Simulation summary

Mo3SSe3Te2 (P3m1) / rVV10 / minimum optical phonon frequency ω_min at the Γ point (imaginary modes negative): 12.45 cm^-1
MgS (R3m), on the lattice of MgSe / r2SCAN (remark: doubtful: two programs disagree under PBEsol) / minimum optical phonon frequency ω_min at the Γ point (imaginary modes negative): 89.09 cm^-1
BaTiAs2 (P63/mmc), +3.6% biaxial strain in the (0001) plane / SevenNet-0 (machine-learned potential) / minimum optical phonon frequency ω_min at the Γ point (imaginary modes negative): 49.91 cm^-1
orthorhombic CrFeB₂ (Amm2, no. 38) / HSE06 (remark: doubtful) / minimum optical phonon frequency ω_min at the Γ point (imaginary modes negative): 216.3 cm^-1
orthorhombic TiIrCu (Cmcm, no. 63) / PET-OMAD-S (machine-learned potential) / minimum optical phonon frequency ω_min at the Γ point (imaginary modes negative): 38.53 cm^-1
rhombohedral Lu₂C₃N₆ (R-3c, no. 167), -0.8% axial strain in the [1-100] direction / r2SCAN / minimum optical phonon frequency ω_min at the Γ point (imaginary modes negative): 51.10 cm^-1 / ⟨ε_∞⟩: 3.641 / static refractive index n(0) averaged over directions: 1.908
CsRbAuBr (F-43m) / PBEsol / minimum optical phonon frequency ω_min at the Γ point (imaginary modes negative): 49.41 cm^-1 / ⟨ε_∞⟩: 3.962 / static refractive index n(0) averaged over directions: 1.991 / Δn (n_e − n_o): 0.000
anatase TiO₂, ε_biax = +1% in the (100) plane / r2SCAN / minimum optical phonon frequency ω_min at the Γ point (imaginary modes negative): 132.9 cm^-1 / mean phonon thermal conductivity κ_ph at a temperature of 300 K: 10.46 W/mK / lattice thermal conductivity perpendicular to the c axis at 300 K: 12.43 W/mK / c-axis phonon thermal conductivity κ_ph at T = 300 K: 6.509 W/mK / isotropic average of the lattice thermal conductivity tensor at 300 K in the absence of isotopic disorder: 10.49 W/mK; vs measured: TiO2 (I41/amd): thermal conductivity = 13.9 W/(m K) (film, 345 nm, in the basal plane, 295 K, beam-offset time-domain thermoreflectance), thermal conductivity = 4.3 W/(m K) (film, 345 nm, along c, 295 K, time-domain thermoreflectance); TiO2 (anatase, I41/amd): thermal conductivity = 5.7 W/(m K) (300 nm polycrystalline sputtered film, through-thickness, electrical conductivity below 3 S/m, pulsed light heating thermoreflectance)
tetragonal Ti₂Li (I4/mmm, no. 139) / PBEsol / minimum optical phonon frequency ω_min at the Γ point (imaginary modes negative): 150.1 cm^-1
rhombohedral Ca₂IrNi (R3m, no. 160) / r2SCAN+D3(BJ) / minimum optical phonon frequency ω_min at the Γ point (imaginary modes negative): 129.1 cm^-1
Sc4Y3N7 (R3m) / PBEsol / minimum optical phonon frequency ω_min at the Γ point (imaginary modes negative): 80.00 cm^-1
TaAu (P4/mmm), on the lattice of TaPt / PBEsol / minimum optical phonon frequency ω_min at the Γ point (imaginary modes negative): 125.2 cm^-1
tetragonal WPt (P4/nmm, no. 129) / PET-OMAD-S (machine-learned potential) / minimum optical phonon frequency ω_min at the Γ point (imaginary modes negative): 45.30 cm^-1
orthorhombic RaAlInTe₄ (I222, no. 23), -2.4% axial strain in the [100] direction / r2SCAN / minimum optical phonon frequency ω_min at the Γ point (imaginary modes negative): 22.84 cm^-1
rhombohedral SnPS₃ (R-3, no. 148), uniaxial [11-20] strain of -3%, laterally clamped / rVV10 / minimum optical phonon frequency ω_min at the Γ point (imaginary modes negative): 44.03 cm^-1
PbMn2I6 (C2/m) / r2SCAN+rVV10 / minimum optical phonon frequency ω_min at the Γ point (imaginary modes negative): 26.41 cm^-1